Calculated properties

| Compound | Symmetry | System | Theory | Remark | Result | lab value |
|---|---|---|---|---|---|---|
| Cs4Re6(CN)4S9 | P-1 | - | r2SCAN+rVV10 | - | distance to the convex hull 0.0 meV atom⁻¹; cohesive energy of the solid 5.43 eV per atom; crystallographic density D_x 5.12 g/cm³; ΔE_f with SOC -0.645 eV per atom | - |
| C9H14EuN3O10S3 | P-1 | - | r2SCAN+rVV10 shifted to the HSE06 gap | - | theoretical optical absorption onset relative to E_g 0.01 eV; direct-transition absorption coefficient α(589 nm) 0.00 per μm; theoretical maximum power conversion efficiency of a 0.5 μm thick solar cell from direct absorption 18.0 % | - |
| VTiSiC3 | P3m1 | - | PBEsol | - | min. optical phonon freq. at Γ (imag. as negative) 97.04 cm-1 | - |
| TiCuAl6 | P4/mmm | - | HSE06 | - | volume 15.4 Å³ per atom | - |
| LiTlHPO3 | C2 | holes | HSE06 + spin-orbit coupling | - | Seebeck coefficient (1e+18 cm⁻³ doping, 600 K) 776 μV/K; Seebeck coefficient (1e+19 cm⁻³ doping, 600 K) 578 μV/K; Seebeck coefficient (1e+20 cm⁻³ doping, 600 K) 380 μV/K; Seebeck coefficient (1e+21 cm⁻³ doping, 600 K) 184 μV/K | - |
| Y-123 (Ba2YCu3O7) | - | - | LAK | - | heat of formation -2.10 eV per atom | formation enthalpy = -2660 kJ/mol (solution calorimetry) |
| Au2ZnAt4 | P-42m | Hg_Zn defect, 1 in every 4 substituted | HSE06 | - | theoretical largest spacing between adjacent energy levels near the Fermi level 0.984 eV; theoretical E_LUMO − E_HOMO 0.984 eV | - |
| ScRu2Ge | P4/mmm | - | r²SCAN | - | 3d-projected electron count per Sc site in the occupied bands 1.9; E_F-referenced center of mass of the occupied Sc 3d partial DOS -2.48 eV; 4d-projected electron count per Ru site in the occupied bands 7.5; E_F-referenced center of mass of the occupied Ru 4d partial DOS -2.12 eV; 4s-projected electron count per Ge site in the occupied bands 1.3; E_F-referenced center of mass of the occupied Ge 4s partial DOS -9.55 eV | - |
| hexagonal MnTe(10-10) with a tetragonal BaTe2(101) overlayer | - | - | r2SCAN+rVV10 | - | W_sep 0.61 J m-2; minimum distance across the interface d_min 2.78 angstrom; interface dipole barrier -0.89 eV | - |
| amorphous In2O3-Ga2O3-SnO2-ZnO (molar ratio 37.1:14.4:27.3:21.2) | - | - | r2SCAN+rVV10 | a learned potential made the glass | clamped-ion relative permittivity 4.27; ε(0) 17.5 | - |
| Y4N2Te2S | C2/m | - | r²SCAN | - | Y–N nearest-neighbor distance 2.14 angstrom; Y–S nearest-neighbor distance 2.85 angstrom; Y–Te nearest-neighbor distance 3.04 angstrom | - |
| SrSn2As2 | R-3m | mobile holes (h⁺) | HSE06 + spin-orbit coupling | - | Seebeck coefficient (1e+18 cm⁻³ doping, 600 K) -94 μV/K; Seebeck coefficient (1e+19 cm⁻³ doping, 600 K) -33 μV/K; Seebeck coefficient (1e+20 cm⁻³ doping, 600 K) 123 μV/K | - |
| InGa6Al | P4/mmm | - | r²SCAN | - | 4p-projected electron count per Ga site in the occupied bands 1.8; E_F-referenced center of mass of the occupied Ga 4p partial DOS -4.20 eV; 3p-projected electron count per Al site in the occupied bands 1.8; E_F-referenced center of mass of the occupied Al 3p partial DOS -4.85 eV | - |
| Ag3NiPd3O8 | C2/m | - | HSE06 | - | theoretical band-gap energy 0.00 eV | - |
| AlN | Fm-3m | temperature: 300, grain: 2 | r²SCAN | - | r2SCAN-BTE phonon thermal conductivity at 300 K, maximised over all directions 75.31 W/m-K; directionally averaged lattice thermal conductivity κ_l at 300 K for a monoisotopic composition (Peierls–Boltzmann equation, r2SCAN) 75.35 W/m-K; proportion of heat-carrying phonon scattering due to four-phonon interactions in an r2SCAN BTE calculation at 300 K 5.6 %; phonon mean free path at 50% cumulative lattice thermal conductivity at 300 K (BTE, r2SCAN) 66.7 nm; lattice thermal conductivity along the a axis at 300 K from the Boltzmann transport equation with r2SCAN 75.31 W/m-K; κ_L along b at 300 K (r2SCAN, phonon BTE) 75.31 W/m-K | AlN (P63mc): thermal conductivity = 250 W/(m K) (ceramic) |
| AuBi2As | R3m | - | r²SCAN | - | lattice constant a 4.037 angstrom; unit-cell edge length c 22.36 angstrom | - |